Within DFT (r2SCAN), Gd3Al5O12 garnet is found to have a frequency-pressure slope of the highest phonon mode of 4.8 cm-1/GPa, a −d ln ω_max/d ln V of 1.04, a minimum of −∂ln ω_i/∂ln V over modes with ω_i ≥ 50 cm-1 of 0.62 and a B of 185 GPa.

Within DFT (r2SCAN), OZr6 in P-31m, no. 162 is found to have a frequency-pressure slope of the highest phonon mode of 5.8 cm-1/GPa, a −d ln ω_max/d ln V of 1.69, a minimum of −∂ln ω_i/∂ln V over modes with ω_i ≥ 50 cm-1 of 0.3 and a B of 116 GPa.

Within r2SCAN+rVV10, tritin octafluoride in P21/c, no. 14 is found to have a frequency-pressure slope of the highest phonon mode of 4.5 cm-1/GPa, a −d ln ω_max/d ln V of 0.22, a minimum of −∂ln ω_i/∂ln V over modes with ω_i ≥ 50 cm-1 of -0.22 and a B of 29 GPa.

T2-Al2C2Mg was studied in DFT (r2SCAN), where its frequency-pressure slope of the highest phonon mode equals 5.3 cm-1/GPa, its −d ln ω_max/d ln V equals 1.12, its minimum of −∂ln ω_i/∂ln V over modes with ω_i ≥ 50 cm-1 equals 0.68 and its B equals 140 GPa.

Within DFT (r2SCAN), Ti5Si3 in P63/mcm is found to have a frequency-pressure slope of the highest phonon mode of 4.8 cm-1/GPa, a −d ln ω_max/d ln V of 1.57, a minimum of −∂ln ω_i/∂ln V over modes with ω_i ≥ 50 cm-1 of -0.1 and a B of 147 GPa. When it is measured, the bulk modulus is 140 GPa (single crystal, Hill average of elastic constants measured by resonance).